DFT results

Calculations on TiMoN [P4/nmm] with r2SCAN yield a V_zz at the Ti nucleus of -2.07 ×10²¹ V/m², a Ti-site field-gradient asymmetry parameter of 0.00, an unsigned quadrupole coupling constant (QCC) of Ti of 12.4 MHz, a Ti NQR frequency ν_NQR (highest line) of 2.65 MHz, a V_zz at the N nucleus of -0.18 ×10²¹ V/m² and a N-site field-gradient asymmetry parameter of 0.00. With vdW-DF3-opt2, we obtain for hcp argon [P63/mmc] a c13 of 1.84 GPa, a c33 of 8.50 GPa, a c44 of 1.91 GPa and a ν_VRH of 0.269. In the lab, Ar (solid, Fm-3m) shows a Poisson's ratio of 0.27 (60 K, sonic). With r2SCAN+rVV10, we obtain for In0.6Sn0.24Si0.16O1.7 glass (remark: a learned potential made the glass) a site-averaged In Born charge of 3.27 e, a site-averaged O Born charge of -2.03 e, a site-averaged Si Born charge of 3.31 e and a site-averaged Sn Born charge of 3.99 e. Calculations on La2Pd9In [Cmmm] with r2SCAN yield a D(E_F) of 0.45 per eV per atom. With r2SCAN, we obtain for Nb4ZnGa [P4/mcc] an absorptive part of the interband relative permittivity at 3 eV of 16 and an absorptive part of the interband relative permittivity at 5 eV of 9.8. With r2SCAN+rVV10, we obtain for Sr3P2O8(0001) (R-3m) on a SiO2(10-10) (P3221) substrate a d_min (film–substrate) of 1.71 Å. With BEEF-vdW, we obtain for MgCd2SSe2 [P3m1] a cell volume per atom of 22.2 A^3/atom. With r2SCAN, we obtain for KV3O6(SeO3)2 [P63] a dE_g/dP of -29.6 meV/GPa, a theoretical band gap volume deformation potential of 0.77 eV, a theoretical hydrostatic deformation potential of the lowest direct gap (dE/d ln V) of 0.86 eV and a bulk modulus under hydrostatic loading of 25.9 GPa. Calculations on MnMo2O7 [C2/c] with r2SCAN yield a cell volume per atom of 15.9 A^3/atom. Calculations on Pb2OsF8 [P-1] with r2SCAN+rVV10 yield a hole effective mass m_h* at 11° to the [01−1] axis of 19 m₀. With r2SCAN+rVV10 with HSE06 band edges, we obtain for Te vacancy in SrAuScTe3 [P21/m] (site 2e at 0.71 0.25 0.46, in the growth that favours it most) (remark: further charges may be stable) a formation energy at the VBM for charge state +2 of 2.12 eV and a formation energy at the VBM for charge state 0 of 1.33 eV. With r2SCAN with HSE06 band edges, we obtain for a F-for-O substitution in MgGeTeO6 [P-31c] a PL band width W(300 K) for hole capture by the 0 state of 0.81 eV. Calculations on FeGaO4 [I41md] (ε_biax = -0.8% in the (001) plane) with CHGNet 0.3.0 (machine-learned potential) yield a total energy per atom referenced to zero strain of 0.684 meV/atom and a ⟨σ_∥⟩ (tension positive) of -1.302 GPa. With r2SCAN with HSE06 band edges, we obtain for a Si-for-vanadium substitution in BiMgVO5 [P21/c] (remark: further charges may be stable) a number of unpaired electrons (q = 0) of 1 and a number of unpaired electrons (q = -1) of 0.00. Calculations on Zn4BeS5 [I-4m2] (600 K) with r2SCAN yield a phonon frequency below which 50% of the heat is carried for a grain size of 100 nm of 71 cm^-1 and a phonon frequency below which 90% of the heat is carried for a grain size of 100 nm of 158 cm^-1. Calculations on Pb2MgSSe2 [Imm2] with TM yield a cell volume per atom of 25.1 A^3/atom. With r2SCAN+rVV10, we obtain for K2Ba4Zn5Sn29 [R3] a ρ_calc of 5.66 g/cm³ and a cohesive energy of 3.28 eV/atom. With PBEsol, we obtain for KHg2InSe4 [I222] a CBM effective mass of 0.26 m₀. With r2SCAN, we obtain for α-bismuth triborate (remark: without LO-TO splitting) a maximum zone-center phonon frequency (no LO-TO splitting) of 1476 cm^-1. Experiment gives it a highest zone-centre phonon of 1484 cm⁻¹ (single crystal, 300 K, polarized infrared reflectivity). With r2SCAN, we obtain for Mn2ScZrS6 [R3] a C11 of 120 GPa, a C12 of 66.3 GPa, a C13 of 60.8 GPa, a C33 of 129 GPa, a C44 of 29.4 GPa and a C14 of -6.3 GPa. With r2SCAN, we obtain for Y2Ru3Cu [R-3m] a cell volume per atom of 17.3 A^3/atom. Calculations on titanium monosulfide [P63/mmc] (ε_biax = -0.8% in the (10-10) plane) with HISS yield a lowest optical-branch frequency at the BZ center (negative for an imaginary mode) of 266.9 cm^-1. With HSE06, we obtain for ScNb2Si [P4/mmm] a lowest optical-branch frequency at the BZ center (negative for an imaginary mode) of 145.3 cm^-1. Calculations on Zr2MnOs3 [R-3m] with r2SCAN yield a D(E_F) of 0.68 per eV per atom. Calculations on Bi2RuO5 [P21/c] with r2SCAN yield a cell volume per atom of 14.7 A^3/atom. Calculations on Y3US6 [P21/m] with HSE06 yield a theoretical minimum direct band gap of 0.25 eV. Calculations on C15H10O3 [Cc] with HSE06 yield a theoretical bandgap energy of 2.96 eV. With HSE06, we obtain for a Si-for-Al substitution in α-alumina (remark: some electrons of Si_Al(-3) may be the host's own) a net spin moment at charge -3 of 0 μB. With HSE06 + SOC, we obtain for holes in Ba4ZrTi3O12 [I4mm] an absolute Seebeck coefficient S(T = 600 K) at doping level N = 1e+18 cm⁻³ of 726 μV K⁻¹, an absolute Seebeck coefficient S(T = 600 K) at doping level N = 1e+19 cm⁻³ of 527 μV K⁻¹, an absolute Seebeck coefficient S(T = 600 K) at doping level N = 1e+20 cm⁻³ of 331 μV K⁻¹ and an absolute Seebeck coefficient S(T = 600 K) at doping level N = 1e+21 cm⁻³ of 151 μV K⁻¹. Calculations on Ba3Pt4In2 [C2/m] with r2SCAN yield an E_form of -0.80 eV/atom. With r2SCAN, we obtain for a (110)-oriented surface of Sr4Ta3VO12 [C2/m] a work function of 3.22 eV. Calculations on gibbsite aluminum hydroxide with HSE06 yield a theoretical minimum direct band gap of 7.26 eV and a theoretical E_g (with SOC) of 7.20 eV.